{"compound": "LiTiIrAl", "space_group": "F-43m", "method": "DFT-r2SCAN", "crystal density [g/cc]": 8.11, "energy above the convex hull of competing phases [meV per atom]": -59, "cohesive energy [eV/atom]": 5.03, "N(EF) [per eV per atom]": 0.80}
{"compound": "Ni₅Y₂B₄", "space_group": "C2/m", "method": "DFT-r2SCAN", "calculated band gap [eV]": 0.0}
{"compound": "PdPt₂La₃Mg₃", "space_group": "P-62m", "method": "r²SCAN+SOC", "E_form [eV/atom]": -0.9}
{"compound": "V₃CrCa₄O₁₂", "space_group": "P-1", "method": "DFT-r2SCAN", "remark": "the magnetic order is undecided", "largest atomic magnetic moment [μ_B]": 2.21, "magnetic polarization J [T]": 0.05, "modulus of the electron spin polarization P(EF) [%]": 100, "E(lowest non-FM order) − E(FM) [meV per magnetic atom]": -39}
{"compound": "Ga₃RhY₃Ge₂", "space_group": "P-62m", "method": "DFT-r2SCAN", "average imaginary part of the interband relative permittivity (800–2500 nm)": 15}
{"compound": "AlFe₁₄Cr", "space_group": "P4/mmm", "method": "DFT-r2SCAN", "Drude plasma energy ħΩ_p [eV]": 3.81, "square root of the mean-square Fermi velocity [×10⁵ m/s]": 3.16, "resistivity–mean free path product (ρλ) [×10⁻¹⁶ Ω m²]": 13.9, "lowest plasma frequency ωp [eV]": 3.76, "plasma frequency along the direction where it is highest [eV]": 3.90, "ρ × λ (best axis) [×10⁻¹⁶ Ω m²]": 13.3}
{"compound": "GaScSr₂O₅", "space_group": "Ima2", "method": "DFT-r2SCAN", "cell volume per atom [A^3/atom]": 14}
{"compound": "pyrochlore Sc₂Si₂O₇", "system": "native Si interstitial (Siᵢ)", "method": "r²SCAN with HSE06 band edges", "remark": "further charges may be stable", "E(4+/2+) - E_VBM [eV]": 3.74, "E_CBM - E(4+/2+) [eV]": 1.93, "E(2+/0) - E_VBM [eV]": 4.95, "E_CBM - E(2+/0) [eV]": 0.73}
{"compound": "Sn₂NbTi₃", "space_group": "Cmmm", "method": "DFT-r2SCAN", "Ti 3d partial density of states at the Fermi level per eV per Ti atom": 0.87, "Nb 4d partial density of states at the Fermi level per eV per Nb atom": 0.47, "Sn 5s partial density of states at the Fermi level per eV per Sn atom": 0.015, "Sn 5p partial density of states at the Fermi level per eV per Sn atom": 0.14}
{"compound": "KHgBrF2", "space_group": "P21/m", "method": "DFT-HSE06", "calculated direct band gap [eV]": 3.73, "calculated SOC-corrected band gap [eV]": 3.63, "calculated minimum direct band gap with spin-orbit coupling [eV]": 3.67}
{"compound": "ulexite (NaCaB₅O₆(OH)₆·5H₂O)", "method": "r²SCANh", "calculated direct band gap [eV]": 6.79}
{"compound": "RbMnPuO6", "space_group": "P312", "method": "DFT-r2SCAN", "abs(m_spin) on Mn (SOC) [μ_B]": 2.42, "abs(m_spin) on Pu (SOC) [μ_B]": 1.16, "net spin moment μS from a spin-orbit calculation [μB per formula unit]": 3.95}
{"compound": "InSrBa₄", "space_group": "P4/mmm", "method": "DFT-r2SCAN", "g(EF) [per eV per atom]": 0.44}
{"compound": "V₂CaO₆", "space_group": "C2/m", "system": "+0.5% uniaxial strain along [001]", "method": "DFT-r2SCAN", "remark": "doubtful: two programs disagree under PBEsol", "cell volume per atom [A^3/atom]": 14}
{"compound": "GaPbInF₆", "space_group": "P312", "method": "PET-MAD-S 1.6 (machine-learned potential)", "lowest Γ-point phonon frequency excluding acoustic modes (imaginary reported as negative) [cm-1]": -76.46}
{"compound": "HgRb₂Cs₂Sb₂", "space_group": "R-3m", "method": "r²SCAN+rVV10", "principal component of the electric field gradient at the cesium site [×10²¹ V/m²]": 0.99, "EFG asymmetry parameter η at the Cs site": 0.00, "magnitude of the Cs quadrupole coupling constant [MHz]": 0.082, "highest ν_NQR(Cs) [MHz]": 0.018, "principal component of the electric field gradient at the rubidium site [×10²¹ V/m²]": 5.48, "EFG asymmetry parameter η at the Rb site": 0.00}
{"compound": "VNbCaO₆", "space_group": "P-31c", "system": "conduction-band electrons", "method": "HSE06 with spin–orbit coupling", "remark": "The electrons are so heavy that they may hop rather than move in bands, which the calculation assumes", "peak thermoelectric power factor per relaxation time at 300 K [×10¹⁰ W/(m K² s)]": 14, "peak thermoelectric power factor per relaxation time at 600 K [×10¹⁰ W/(m K² s)]": 14, "peak thermoelectric power factor per relaxation time at 900 K [×10¹⁰ W/(m K² s)]": 12}
{"compound": "NbLaCaBaO₆", "space_group": "Cm", "method": "r²SCAN+D3(BJ)-ATM", "remark": "doubtful", "conduction-band effective mass [m_0]": 1.85}
{"compound": "GaInAg₂Pt₄", "space_group": "P4/mmm", "method": "DFT (LDA)", "remark": "doubtful: it includes the strain energy of another functional's geometry", "E_form [eV/atom]": -0.3}
{"compound": "Sn₄Ag₂Sr₃", "space_group": "C2/m", "method": "DFT-r2SCAN", "Ag 4d orbital occupancy per atom": 9.8, "centre of gravity of the occupied Ag 4d states with respect to the Fermi energy [eV]": -4.93, "Sn 5s orbital occupancy per atom": 1.6, "centre of gravity of the occupied Sn 5s states with respect to the Fermi energy [eV]": -7.24, "Sn 5p orbital occupancy per atom": 3.4, "centre of gravity of the occupied Sn 5p states with respect to the Fermi energy [eV]": -2.03}
{"compound": "MgAt₂O₆", "space_group": "P2₁", "method": "DFT-r2SCAN", "calculated band gap [eV]": 3.3}
{"compound": "TaGaSrO₅", "space_group": "C2/c", "method": "vdW-DF-cx", "cell volume per atom [A^3/atom]": 14}
{"compound": "Ta2Se3", "space_group": "P21/m", "system": "-1.5% biaxial strain in the (001) plane", "method": "DFT-HSE06", "calculated band gap [eV]": 0.0}
{"compound": "In₄Pd₃Rh", "space_group": "P4/mmm", "method": "DFT-r2SCAN", "K0 [GPa]": 142}
{"compound": "bowieite (Rh₂S₃)", "method": "DFT-HSE06", "cell volume per atom [A^3/atom]": 15, "expt.": "volume 15.54 Å³/atom (diffraction)"}
{"compound": "AlCuNiTa", "space_group": "F-43m", "system": "on the lattice of TaIrCuAl", "method": "DFT-PBEsol", "electronic DOS in a window of about ±0.2 eV centered on the Fermi energy [states/eV per atom]": 0.504, "mean Fermi speed [10⁵ m/s]": 4.205, "maximum local spin moment [μ_B]": 0.000}
{"compound": "PtZnTeO₆", "space_group": "P-31c", "method": "DFT-r2SCAN", "optical dielectric constant": 5.22, "ionic contribution to the dielectric constant": 7.01, "index of refraction (n)": 2.29, "birefringence Δn": 0.410, "normal-incidence reflectance below the band gap": 0.153, "αe [Å³ per formula unit]": 14.2}
{"compound": "GaCa₂GeN", "space_group": "P2₁/m", "method": "r²SCAN with spin–orbit coupling", "remark": "The undoped crystal's own electrons and holes change the coefficient by 10 μV/K or more up to 10¹⁹ per cm³ at 300 K, up to 10¹⁹ at 600 K and up to 10²⁰ at 900 K, and the second set's often at heavier doping and lower temperature too. Those values hang on the gap, and on giving electrons and holes the same relaxation time. r2SCAN usually makes a gap too narrow. HSE06 gives these bands a gap of 0.42 eV", "undoped thermopower S at 300 K with relaxation time inversely proportional to the DOS [uV/K]": 231, "undoped thermopower S at 600 K with relaxation time inversely proportional to the DOS [uV/K]": 155, "undoped thermopower S at 900 K with relaxation time inversely proportional to the DOS [uV/K]": 130}
{"compound": "AuTi₂", "space_group": "I4/mmm", "method": "DFT-r2SCAN", "cell parameter a [Å]": 3.014, "cell length c [Å]": 11.22}
{"compound": "Ba2LuWO6", "space_group": "P4/mmm", "system": "+2% uniaxial strain along [100]", "method": "LAK", "electronic DOS in a window of about ±0.2 eV centered on the Fermi energy [states/eV per atom]": 0.140}
{"compound": "spinel In₂MgS₄", "system": "In on the S site (InS)", "method": "r²SCAN with HSE06 band edges", "E_ZPL (hole capture, initial charge +1) [eV]": 1.95, "lattice reorganization energy λ (h⁺ capture, initial q = +1) [eV]": 0.42, "mean phonon energy ħω for hole capture at q = +1 [meV]": 22, "classical barrier for nonradiative hole capture in charge state +1 [eV]": 1.37, "emission peak energy for radiative hole capture in charge state +1 [eV]": 1.53, "photoluminescence linewidth at 300 K for recombination of a valence-band hole with the defect in charge state +1 [eV]": 0.36}
{"compound": "Ti₃TaC₂N₂", "space_group": "I4/mmm", "method": "PET-OMAD-S (machine-learned potential)", "cell volume per atom [A^3/atom]": 10}